DFT results

r²SCAN+U run on MgCuBi2Ba2F14 in C2/c, monoclinic finished: net magnetization = 0.039 T
r²SCAN+rVV10 run on C4H22Cl3O10Pr in P-1, triclinic finished: mean Bader basin volume V_Bader of Pr = 16.4 Å^3, mean Bader basin volume V_Bader of H = 3.1 Å^3, mean Bader basin volume V_Bader of C = 6.7 Å^3, mean Bader basin volume V_Bader of O = 16.2 Å^3, mean Bader basin volume V_Bader of Cl = 32.3 Å^3
r²SCAN run on Rh2Ni3Co3 in Pmmn, orthorhombic finished: bare plasma frequency ωpl = 4.67 eV, rms band velocity at the Fermi level = 3.77 ×10⁵ m/s, ρ0 × λ = 11.5 ×10⁻¹⁶ Ω m², smallest intraband plasma frequency = 4.40 eV, maximum plasma energy ħω_p = 4.99 eV, resistivity × MFP along the best axis = 9.84 ×10⁻¹⁶ Ω m²
optPBE-vdW run on HfZrSeO5 in Pm finished: electron effective mass m* = 0.55 m0
AM05 run on skutterudite Os4CeP12 finished: local spin moment on Ce = 0.00 μ_B
r²SCAN run on LaCrRuO6 in P-1 finished: site-averaged Cr spin moment (incl. induced contributions) = 1.88 μ_B, site-averaged Ru spin moment (incl. induced contributions) = 2.74 μ_B
r²SCAN run on Ga2Ag9Sr3 in Immm, orthorhombic finished: maximum ρλ over the transport axes = 27.3 ×10⁻¹⁶ Ω m²
r²SCAN+U run on MoSnO4 in I4_1md, tetragonal (remark: without LO-TO splitting) finished: highest optical phonon frequency at Γ = 751 cm-1; vs experiment: MoSnO4 (P213): highest zone-centre phonon = 911 cm⁻¹ (nanostructure, Raman)